Simulation summary

At the r²SCAN+U level, Fr2RbMoF6 (space group Fm-3m, No. 225) shows an energy above the ground-state hull of 0.0 meV/atom, a density ρ of 5.77 g/cm^3 and a ΔHf (incl. SOC) of -2.981 eV per atom.

According to r2SCAN, BaV2O5(SeO3) (space group Pnma, No. 62) has an energy above the ground-state hull of 0.0 meV/atom, an atomization energy per atom of 5.38 eV per atom and a density ρ of 4.36 g/cm^3.

According to r2SCAN, SrNi2S4 (space group P2_1/m, No. 11) has an energy above the ground-state hull of 86 meV/atom, an atomization energy per atom of 4.23 eV per atom and a density ρ of 4.12 g/cm^3.

According to r²SCAN+rVV10, CsGeAsTe3 (space group P2_1/m, No. 11) has an energy above the ground-state hull of 60 meV/atom, an atomization energy per atom of 2.96 eV per atom, a density ρ of 5.19 g/cm^3 and a ΔHf (incl. SOC) of -0.385 eV per atom.

According to r2SCAN, Li4PbPdO6 (space group C2, No. 5) has an energy above the ground-state hull of 0.0 meV/atom, an atomization energy per atom of 4.04 eV per atom, a density ρ of 6.03 g/cm^3 and a ΔHf (incl. SOC) of -1.497 eV per atom.

At the r²SCAN+rVV10 level, C11H23Cl2NSi2Ti (space group P-1, No. 2) shows an energy above the ground-state hull of 78 meV/atom, an atomization energy per atom of 4.35 eV per atom and a density ρ of 1.44 g/cm^3.

According to r²SCAN+rVV10, Na3Ca2NbSe6 (space group C2/m) has an energy above the ground-state hull of 29 meV/atom, an atomization energy per atom of 4.09 eV per atom and a density ρ of 4.10 g/cm^3.

According to r2SCAN, NaAg2YF6 (space group C2/m, No. 12) has an energy above the ground-state hull of 79 meV/atom, an atomization energy per atom of 4.41 eV per atom and a density ρ of 4.91 g/cm^3.

At the r²SCAN+rVV10 level, RbTlIn2Br8 (space group I-4, No. 82) shows an energy above the ground-state hull of 23 meV/atom, an atomization energy per atom of 2.86 eV per atom, a density ρ of 4.51 g/cm^3 and a ΔHf (incl. SOC) of -1.144 eV per atom.

According to r2SCAN, Lu15YO24 (space group C2, No. 5) has an energy above the ground-state hull of 1 meV/atom, an atomization energy per atom of 7.29 eV per atom and a density ρ of 9.21 g/cm^3.

According to r2SCAN, Am(CO3)F (space group P-62m, No. 189) has an energy above the ground-state hull of 0.0 meV/atom, an atomization energy per atom of 5.83 eV per atom, a density ρ of 7.54 g/cm^3 and a ΔHf (incl. SOC) of -2.634 eV per atom.

According to r²SCAN+rVV10, Ba2ZnBi2 (space group Cmc2_1, No. 36) has an energy above the ground-state hull of 55 meV/atom, an atomization energy per atom of 3.13 eV per atom, a density ρ of 6.67 g/cm^3 and a ΔHf (incl. SOC) of -0.874 eV per atom.

According to r²SCAN+U, Mn3Al4Cr2O12 (space group C2/m) has an energy above the ground-state hull of 0.0 meV/atom and a density ρ of 4.43 g/cm^3.

At the r²SCAN+rVV10 level, LiCaYBr6 (space group P-31c, No. 163) shows an energy above the ground-state hull of 9 meV/atom, an atomization energy per atom of 3.99 eV per atom and a density ρ of 3.85 g/cm^3.

According to r²SCAN+rVV10, Na3AgBr4 (space group Pm-3m, No. 221) has an energy above the ground-state hull of 6 meV/atom, an atomization energy per atom of 3.02 eV per atom and a density ρ of 4.13 g/cm^3.

At the r²SCAN+rVV10 level, FrCdSbTe3 (space group P21/m) shows an energy above the ground-state hull of 3 meV/atom, a density ρ of 5.91 g/cm^3 and a ΔHf (incl. SOC) of -0.587 eV per atom.

According to r²SCAN+U, Bi2ZnVO6 (space group Cm, No. 8) has an energy above the ground-state hull of 28 meV/atom, a density ρ of 7.74 g/cm^3 and a ΔHf (incl. SOC) of -1.697 eV per atom.

According to r²SCAN+rVV10, K2SrMgCl6 (space group P2_1/c, No. 14) has an energy above the ground-state hull of 29 meV/atom, an atomization energy per atom of 3.81 eV per atom and a density ρ of 2.46 g/cm^3.

At the r2SCAN level, CuNb13O33 (space group C2/m) shows an energy above the ground-state hull of 3 meV/atom, an atomization energy per atom of 6.67 eV per atom and a density ρ of 4.47 g/cm^3.

At the r2SCAN level, BaSnGe (space group P3m1, No. 156) shows an energy above the ground-state hull of 11 meV/atom, an atomization energy per atom of 3.71 eV per atom, a density ρ of 5.69 g/cm^3 and a ΔHf (incl. SOC) of -0.652 eV per atom.

At the r²SCAN+U level, Ba2CrUO6 (space group Fm-3m) (remark: One compound that might be among its lowest competing phases, Ba17U11O42 (from the Materials Project, space group P-1, with 70 atoms in its primitive cell), went uncalculated, so the energy above the hull may be too low) shows an energy above the ground-state hull of 0.0 meV/atom.

According to r2SCAN, sodium orthostannate (space group P-1, No. 2) has an energy above the ground-state hull of 26 meV/atom, an atomization energy per atom of 3.81 eV per atom, a density ρ of 3.42 g/cm^3 and a ΔHf (incl. SOC) of -1.708 eV per atom.

According to r2SCAN, BaLaPuO6 (space group P-31c, No. 163) has an energy above the ground-state hull of 77 meV/atom, an atomization energy per atom of 5.90 eV per atom, a density ρ of 6.21 g/cm^3 and a ΔHf (incl. SOC) of -3.059 eV per atom.

At the r²SCAN+rVV10 level, (H3O)2SnF6·2H2O (space group P2_1/c, No. 14) shows an energy above the ground-state hull of 0.0 meV/atom, an atomization energy per atom of 3.69 eV per atom, a density ρ of 2.43 g/cm^3 and a ΔHf (incl. SOC) of -1.618 eV per atom.